InBN2 in P-4m2, +0.5% equibiaxial strain in (001) / PBEsol on HSE06 bands + spin-orbit coupling / direction-averaged μe at 300 K: 701.2 cm²/Vs / electron mobility at 300 K averaged over directions in the strained plane: 716.2 cm²/Vs / out-of-plane component of the electron mobility μn under in-plane strain (300 K): 671.2 cm²/Vs / isotropically averaged hole mobility (T = 300 K): 86.48 cm²/Vs / average hole drift mobility in the plane of strain at 300 K: 88.92 cm²/Vs / hole drift mobility perpendicular to the plane of strain (T = 300 K): 81.60 cm²/Vs
CuAu-ordered GaAlN2 in P-4m2 / PBEsol on HSE06 bands + spin-orbit coupling / direction-averaged μe at 300 K: 948.7 cm²/Vs / μe in the basal plane at 300 K: 1013 cm²/Vs / c-axis component of the electron mobility tensor at 300 K: 821.0 cm²/Vs / isotropically averaged hole mobility (T = 300 K): 63.13 cm²/Vs / hole mobility perpendicular to the c axis at 300 K: 67.22 cm²/Vs / hole mobility parallel to c at T = 300 K: 54.95 cm²/Vs; vs lab value: Al0.5Ga0.5N (alloy, P63mc): electron mobility 74 cm²/(V s) (film, 4.4e+18 carriers per cm³, n-type, Si-In co-doped); Al0.5Ga0.5N (alloy, wurtzite, P63mc): hole mobility 2.7 cm²/(V s) (film, 2.2e+17 carriers per cm³, p-type, Mg-doped, on AlN/sapphire template)
2H-ZnS / PBEsol on HSE06 bands + spin-orbit coupling / direction-averaged μe at 300 K: 453.7 cm²/Vs / μe in the basal plane at 300 K: 446.4 cm²/Vs / c-axis component of the electron mobility tensor at 300 K: 468.3 cm²/Vs / isotropically averaged hole mobility (T = 300 K): 41.02 cm²/Vs / hole mobility perpendicular to the c axis at 300 K: 46.03 cm²/Vs / hole mobility parallel to c at T = 300 K: 30.99 cm²/Vs; vs lab value: ZnS (cubic, F-43m): hole mobility 0.001 m²/(V s) (298 K); ZnS (phase not stated): hole mobility 10 cm²/(V s) (300 K, high-purity); ZnS (sphalerite, F-43m): electron mobility 180 cm²/(V s) (298 K); ZnS (wurtzite, P63mc): electron mobility 165 cm²/(V s) (along c, drift mobility); ZnS (α, wurtzite, P63mc): electron mobility 165 cm²/(V s) (in the basal plane)
AlAs, +1.5% axial strain in the [110] direction / PBEsol on HSE06 bands + spin-orbit coupling / direction-averaged μe at 300 K: 511.3 cm²/Vs / μe along the stress axis at 300 K: 765.6 cm²/Vs / mean transverse electron mobility (⊥ to the loading axis, 300 K): 384.1 cm²/Vs / isotropically averaged hole mobility (T = 300 K): 255.6 cm²/Vs / hole mobility parallel to the applied stress at 300 K: 132.1 cm²/Vs / average hole mobility perpendicular to the stress at 300 K: 317.4 cm²/Vs; vs lab value: unstrained AlAs (F-43m): hole mobility 100 cm²/(V s) (approximate); unstrained AlAs (cubic, F-43m): electron mobility 180 cm²/(V s) (300 K)
1T-SnS2, +1% equibiaxial strain in (0001) / PBEsol on HSE06 bands + spin-orbit coupling / direction-averaged μe at 300 K: 73.89 cm²/Vs / electron mobility at 300 K averaged over directions in the strained plane: 77.14 cm²/Vs / out-of-plane component of the electron mobility μn under in-plane strain (300 K): 67.38 cm²/Vs / isotropically averaged hole mobility (T = 300 K): 22.06 cm²/Vs / average hole drift mobility in the plane of strain at 300 K: 6.413 cm²/Vs / hole drift mobility perpendicular to the plane of strain (T = 300 K): 53.34 cm²/Vs; vs lab value: unstrained SnS2 (P-3m1): electron mobility 51.5 cm²/(V s) (295 K, Hall mobility, highest value in a review's table)
ZnTe in F-43m, -0.8% biaxial strain in the (001) plane / PBEsol on HSE06 bands + spin-orbit coupling / direction-averaged μe at 300 K: 1448 cm²/Vs / electron mobility at 300 K averaged over directions in the strained plane: 1450 cm²/Vs / out-of-plane component of the electron mobility μn under in-plane strain (300 K): 1444 cm²/Vs / isotropically averaged hole mobility (T = 300 K): 192.7 cm²/Vs / average hole drift mobility in the plane of strain at 300 K: 205.3 cm²/Vs / hole drift mobility perpendicular to the plane of strain (T = 300 K): 167.4 cm²/Vs; vs lab value: unstrained ZnTe (F-43m): electron mobility 330 cm²/(V s) (300 K, highest reported); unstrained ZnTe (zinc blende, F-43m): hole mobility 100 cm²/(V s) (approximate)
rutile SnO2 / PBEsol on HSE06 bands + spin-orbit coupling / direction-averaged μe at 300 K: 345.3 cm²/Vs / μe in the basal plane at 300 K: 296.3 cm²/Vs / c-axis component of the electron mobility tensor at 300 K: 443.4 cm²/Vs; vs lab value: electron mobility 250 cm²/(V s) (rutile), electron mobility 255 cm²/(V s) (cassiterite, lattice mobility)
rock-salt SrS in Fm-3m, +1.5% shear strain between [001] and [110] / PBEsol on HSE06 bands + spin-orbit coupling / direction-averaged μe at 300 K: 55.77 cm²/Vs
SrGaSiH in P3m1, +2.4% equibiaxial strain in (0001) / PBEsol on HSE06 bands + spin-orbit coupling / direction-averaged μe at 300 K: 224.7 cm²/Vs / electron mobility at 300 K averaged over directions in the strained plane: 301.0 cm²/Vs / out-of-plane component of the electron mobility μn under in-plane strain (300 K): 72.01 cm²/Vs / isotropically averaged hole mobility (T = 300 K): 283.8 cm²/Vs / average hole drift mobility in the plane of strain at 300 K: 310.3 cm²/Vs / hole drift mobility perpendicular to the plane of strain (T = 300 K): 230.7 cm²/Vs
antifluorite Na2S in Fm-3m / PBEsol on HSE06 bands + spin-orbit coupling / direction-averaged μe at 300 K: 84.58 cm²/Vs / electron mobility at 300 K averaged over directions in the strained plane: 84.58 cm²/Vs / out-of-plane component of the electron mobility μn under in-plane strain (300 K): 84.58 cm²/Vs
2H-SiC, at a pressure of 10 GPa / PBEsol on HSE06 bands + spin-orbit coupling / direction-averaged μe at 300 K: 1596 cm²/Vs / c-axis component of the electron mobility tensor at 300 K: 2001 cm²/Vs / isotropically averaged hole mobility (T = 300 K): 121.2 cm²/Vs / hole mobility perpendicular to the c axis at 300 K: 128.0 cm²/Vs / hole mobility parallel to c at T = 300 K: 107.8 cm²/Vs; vs lab value: SiC (4H) at ambient pressure: hole mobility 120 cm²/(V s) (300 K, maximum); SiC (4H, P63mc): hole mobility 115 cm²/(V s) (along c, 298 K, light doping, 1e14 cm-3); SiC (4H, P63mc) at ambient pressure: electron mobility 0.1 m²/(V s) (along c), hole mobility 120 cm²/(V s) (in the basal plane, 298 K); SiC (phase not stated) at ambient pressure: electron mobility 400 cm²/(V s)
BN in P-6m2, +3% equibiaxial strain in (0001) / PBEsol on HSE06 bands + spin-orbit coupling / direction-averaged μe at 300 K: 27.58 cm²/Vs / electron mobility at 300 K averaged over directions in the strained plane: 39.31 cm²/Vs / out-of-plane component of the electron mobility μn under in-plane strain (300 K): 4.109 cm²/Vs / isotropically averaged hole mobility (T = 300 K): 53.24 cm²/Vs / average hole drift mobility in the plane of strain at 300 K: 76.38 cm²/Vs / hole drift mobility perpendicular to the plane of strain (T = 300 K): 6.961 cm²/Vs; vs lab value: BN (cubic, F-43m): hole mobility 500 cm²/(V s) (5e+18 carriers per cm³, Hall mobility, p-type); BN (zincblende, F-43m): electron mobility 200 cm²/(V s) (n-type, highest achieved, donor density 6e16 cm-3)